r²SCAN+rVV10 gives P21/m HfS3 (001)/R-3c IrF3 (10-14) a separation work of 1.58 J m-2, a closest atomic contact across the interface of 2.20 Å and an interfacial dipole of -2.33 eV. r²SCAN+rVV10 predicts that Ba3Sc2Bi4 [C2/m] has a B/G of 1.81, a longitudinal elastic wave velocity (vl) of 2.78 km/s, a S-wave velocity VS of 1.57 km/s, a mean sound velocity vm of 1.74 km/s, a T_Debye of 153 K and a κph,min of 0.29 W/(m K). r²SCAN gives Mo5As4 [I4/m] a rigidity modulus of 91 GPa and a tensile modulus of 230 GPa. r²SCAN+rVV10 shifted to the HSE06 gap predicts that CsBiGeI6 [P312] has a long-wavelength index of refraction of 2.26, an electronic dielectric constant of 5.13, a real refractive index (589 nm) of 2.46, a birefringence Δn at long wavelengths of 0.056, an optical anisotropy Δn (589 nm) of 0.097 and an Abbe number of 8.0. r²SCAN gives a (111) slab of D03 TaW3 (Ta termination above W) a work function Φ of 3.8 eV. r²SCAN+rVV10 gives I-42m Cu2CdGeTe4 (001)/F-43m HfPdSn (100) a separation work of 2.09 J m-2, a closest atomic contact across the interface of 2.66 Å and an interfacial dipole of 0.39 eV. MACE-MPA-0 (machine-learned potential) predicts that BeCd3S4 [I-42m] has a formation energy per atom of -0.7 eV atom⁻¹. GGA-PBEsol gives Co2BiO6 [P-31m] a magnetization M of 0.2 μB per atom. optB88-vdW predicts that a (010) slab of Hf2TiMoN2 [Amm2] (film 3.7 angstroms in thickness) has a DOS within ~0.2 eV of EF of 1.095 states/eV per atom. r²SCAN gives amorphous MoWTiB (atomic ratio Mo:W:Ti:B = 31:19:10:40) (remark: a learned potential made the glass; this method failed its lab check) a thermal conductivity at 300 K of 4.75 W/(m K), a κel(300 K) of 4.21 W/(m K) and a lattice component of the thermal conductivity at 300 K of 0.54 W/(m K). HSE gives NiPtCu8 [P4/m] ((001) plane strained biaxially by -0.8%) a theoretical band gap Eg of 0.0 eV. GGA-PBEsol gives CdO [R3m] a lowest Γ-point phonon frequency excluding acoustic modes (imaginary reported as negative) of 41.59 cm^-1, an orientation-averaged phonon thermal conductivity at 300 K of 11.34 W/(m K), a lattice contribution to the thermal conductivity normal to the c axis at 300 K of 11.29 W/(m K), a κL along the c axis at 300 K of 11.42 W/(m K) and an average κL at 300 K (isotopically pure) of 11.76 W/(m K). r²SCAN gives Sr2Au2Zn [C2/m] a L* of 80, a color coordinate a* of 4, a b* of 2 and a C* value in CIELAB color space of 5. HSE gives KMg4PAs2 [P4/mmm] (at p = 1 GPa) a theoretical band gap Eg of 1.7 eV. HSE06 + SOC gives conduction electrons in Sn2P2Se6 [P21/c] a maximum S²σ/τ at 300 K of 9.1 ×10¹⁰ W/(m K² s), a maximum S²σ/τ at 600 K of 19 ×10¹⁰ W/(m K² s) and a maximum S²σ/τ at 900 K of 29 ×10¹⁰ W/(m K² s). r²SCAN+rVV10 gives C6H12Cl2MnN4O2 [P21/c] a stiffness coefficient c44 of 3.0 GPa, a stiffness coefficient c55 of 6.3 GPa, a stiffness coefficient c66 of 8.0 GPa, a stiffness coefficient c15 of 3.2 GPa, a stiffness coefficient c25 of -0.5 GPa and a stiffness coefficient c35 of 0.4 GPa. PET-MAD-S 1.6 (machine-learned potential) gives Al2WMo [P4mm] a cell volume per atom of 15 Å³/atom. r²SCAN predicts that Y5GeS5 [C2/m] has an yttrium 4d occupation number per atom of 1.9, a germanium 4s occupation number per atom of 1.3, a DOS-weighted average of E − EF over occupied Ge 4s states of -8.62 eV, a germanium 4p occupation number per atom of 3.3, a DOS-weighted average of E − EF over occupied Ge 4p states of -2.00 eV and a sulfur 3p occupation number per atom of 4.7. HSE predicts that a fluorine-on-oxygen substitution in C6H6NNaO3S [P21/c] (reduced coordinates (0.09, 0.24, 0.46), position 4e) has an ε(1−/1+) − Ev of 1.93 eV and an Ec − ε(1−/1+) of 2.20 eV. HSE gives TiSi39C40 [Pm] a crystal density of 3.26 g/cm3 and a ΔE vs. competing phases of 30 meV atom⁻¹. r²SCAN gives BaReO4F [C2/m] a Re quadrupolar coupling constant CQ (absolute value) of 1013 MHz, a highest Re NQR frequency of 292 MHz, an EFG tensor eigenvalue Vzz for F of 4.21 ×10²¹ V/m² and a (Vxx − Vyy)/Vzz at the F site of 0.33. r²SCAN gives GaPO4 [I-4] a stiffness coefficient c16 of -1.7 GPa. GGA-PBEsol gives a (100) slab of LaFeCN [P4/nmm] (film 9.0 angstroms in thickness) a surface energy per unit area of 1.9 J m-2. HSE gives Co2NiPt [I-4m2] a theoretical band gap Eg of 0.0 eV. GW (G0W0 from r²SCAN) gives Zn2Sn2AsP3 [C2] a theoretical direct gap Eg^dir of 1.40 eV, a spectral weight of the quasiparticle peak at the VBM of 0.76, a QP weight at the CBM of 0.78, a theoretical fundamental gap including spin–orbit effects of 1.37 eV and a theoretical smallest same-k valence-to-conduction gap with SOC of 1.37 eV. r²SCAN gives Sr2PtAu [P21/m] an interband imaginary permittivity ε″ at 0.5 eV of 5.8, an interband imaginary permittivity ε″ at 0.75 eV of 7.9, an interband imaginary permittivity ε″ at 1 eV of 8.3, an interband imaginary permittivity ε″ at 1.25 eV of 4.9, an interband imaginary permittivity ε″ at 1.5 eV of 9.1 and an interband imaginary permittivity ε″ at 2 eV of 12. r²SCAN+rVV10 predicts that an isolated Mn impurity in HfTe5 [Cmcm] (remark: it replaces Hf) has a solution energy E_sol at solute saturation of 1.06 eV, a solute-induced volume change of -7.2 Å³ per solute atom and a magnetic moment of the solute atom of 4.1 Bohr magnetons. r²SCAN predicts that a (310) slab of TiTa2 [P42/mnm] has a surface energy per unit area of 2.5 J m-2. r²SCAN predicts that CrMn5Ru2 [C2] has a D(EF) of 0.57 per eV per atom. r²SCAN predicts that Pd4Ga3Si [R3] has a ħω_p of 4.65 eV, a r.m.s. Fermi speed of 8.00 ×10⁵ m/s, a ρλ of 18.9 ×10⁻¹⁶ Ω m², a ħω_p,min of 4.62 eV, a maximum plasma frequency of 4.71 eV and a resistivity–mean free path product along the best axis of 18.8 ×10⁻¹⁶ Ω m². optB86b-vdW gives argyrodite-type Ag7AsS6 a formation energy per atom of -0.1 eV atom⁻¹. Measurements on Ag7AsS6 (P213) find a formation enthalpy of -201.9 kJ/mol (powder, 298 K, EMF with solid electrolyte). r²SCAN gives ZrTiMoPd [F-43m] a Zr 4d partial density of states at the Fermi level per eV per Zr atom of 0.33, a Ti 3d partial density of states at the Fermi level per eV per Ti atom of 0.52, a Mo 4d partial density of states at the Fermi level per eV per Mo atom of 0.29 and a Pd 4d partial density of states at the Fermi level per eV per Pd atom of 0.28.